Formula; Symmetry; Case; Method; Remark; Volume per atom [A^3/atom]; expt.
ZnCaBaN2; I4mm, #107; -; PBEsol; -; 19.2; -
Y4RuAg; F-43m; -; r2SCAN; -; 25.6; -
AlB2-type TiB2; P6/mmm; -; HSEsol; -; 8.3; volume = 8.59 Å³/atom (diffraction)
rhombohedral AlLaO3; R-3c, #167; -4.5% biaxial strain in the (0001) plane; PBEsol; -; 10.1; unstrained AlLaO3 (R-3c): volume = 11.05 Å³/atom (diffraction)
MgTe; P42/mnm, #136; -; r2SCAN; -; 35.1; MgTe (P63mc): volume = 33.00 Å³/atom (diffraction)
NiSnB2O6; R-3, #148; -; r²SCAN+U; -; 9.5; -
Sn3Cd5; P4/mmm, #123; -; rev-vdW-DF2; -; 25.4; -
Pd9FeTi2; P4/mmm, #123; -; HSE06; -; 14.6; -
Ni5RuPt4; P4/mmm; -; r2SCAN; -; 12.9; -
Al4GaCa5Si5; P-6m2, #187; -; r2SCAN; -; 22.1; -
Au5Ta; P4/mmm, #123; -; r²SCAN+SOC; -; 17.3; -
RbMg2Zn2Bi3; R-3m; -; PBEsol; -; 30.5; -
In8Rh4Ru2SrBa; P2/m, #10; -; r2SCAN; -; 22.0; -
CuCo2Hf3; P4/mmm, #123; -; r2SCAN; -; 15.8; -
BeKP; P-6m2, #187; -; vdW-DF2; -; 21.5; -
Au5Ag3Hf4; I4mm, #107; -; PBEsol; -; 18.1; -
Cu6NaSe4; R-3m, #166; -; r2SCAN; -; 17.7; -
VNbLaSi2C; P4/mmm, #123; -; MACE-MPA-0 (machine-learned potential); -; 16.7; -
Ga2Ge2O7; P21/c, #14; -; r²SCANh; -; 11.7; -
Ge5Se6; C2/m, #12; -; r2SCAN; -; 22.8; -
Sr2LaTaO6; C2/m; -; HSE06; -; 15.1; -
Ti4ScP5; P63/mmc, #194; -; r²SCAN+rVV10; -; 16.0; -
Mn2TiCrZr2; Cmcm, #63; -; PBEsol; -; 15.0; -
Mo2FeCsO8; P-3, #147; -; r²SCAN+U; -; 18.4; -
AmBa2TeO6; R-3, #148; -; r2SCAN; -; 16.2; -
PaMgSbO6; P-31c, #163; -; r2SCAN; -; 12.4; -
W3MoSe2Te6; P3m1; +2.4% uniaxial strain along [1-100]; rVV10; -; 25.6; -
La7S; Cmcm, #63; -; r2SCAN; -; 34.9; -
NbAlCa2O6; I4/m, #87; -; r2SCAN; -; 11.1; -
Ir4MnLu2As3; P-4m2, #115; -; SevenNet-l3i5 (machine-learned potential); "not the ground state; doubtful: it relaxed to a cell whose proportions differ from the given one's by over 8%"; 17.5; -
Pt4Ru; R-3m, #166; -; r2SCAN; -; 14.9; -
Ti8Hf8C7N8; R-3m, #166; -; PBEsol; -; 11.1; -